## 3R-calcium disilicide, +2.4% uniaxial strain along [1-100]
DFT (LDA) results
density of states within about 0.2 eV of the Fermi level: 0.250 states/eV per atom
mean Fermi velocity: 4.178 10⁵ m/s

## rhombohedral ordered Cd$_{0.5}$Hg$_{0.5}$Se (space group No. 160)
PET-OMAD-S (machine-learned potential) results
elastic constant C44: 12.33 GPa
Poisson's ratio (Hill average): 0.372
longitudinal speed of sound in a polycrystal: 3.184 km/s
transverse speed of sound in a polycrystal: 1.438 km/s
elastic Debye temperature: 158.1 K

## BeSO4 (space group I-4)
DFT-PBEsol results
remark: without LO-TO splitting
top optical phonon: 1093 cm⁻¹

## rhombohedral Ga$_2$LuAlO$_6$ (space group No. 146)
DFT-PBEsol results
transverse speed of sound in a polycrystal: 3.467 km/s
elastic Debye temperature: 531.5 K

## RbPb2IO6 (space group R3)
r2SCAN+rVV10 results
volume: 15.8 Å³ per atom

## HfNBr (space group Pmmn), sheet, 2 layers
PBE+D3(BJ) results
cleavage energy: 0.26 J/m²

## 3C-silver, at 9 GPa
PET-OMAD-S (machine-learned potential) results
volume: 15.5 Å³ per atom
experiment: Ag (Fm-3m) at ambient pressure: volume 17.05 Å³/atom (293 K, diffraction)

## tetragonal CsCrBrCl$_2$ (space group No. 140)
r2SCAN+U+rVV10 fit to orders results
magnon bandwidth by the fit to orders: 86 meV
Curie-Weiss temperature by the fit to orders: 323 K
spin-wave stiffness by the fit to orders: 166 meV Å²

## L10 FePd (space group P4/mmm), double counting: fixed, kelvin: 600
PBEsol+DMFT at 600 K with a fixed double counting, paramagnetic results
paramagnet's gap by DMFT: 0.0 eV
paramagnet's largest lasting local moment along one axis by DMFT: 2.8 μB
largest instantaneous local moment along one axis by DMFT: 2.93 μB

## BaNi2Ge (space group Pnma)
DFT-r2SCAN results
density: 7.17 g/cm³
energy above competing phases: 185 meV/atom
cohesive energy: 4.03 eV/atom
states at Fermi level: 0.49 per eV per atom

## cubic ZrPtSi (space group No. 216)
PET-OMAD-S (machine-learned potential) results
bulk modulus: 154 GPa

## cubic SnNH (space group No. 198)
vdW-DF3-opt2 results
density: 5.40 g/cm³
energy above competing phases: 71 meV/atom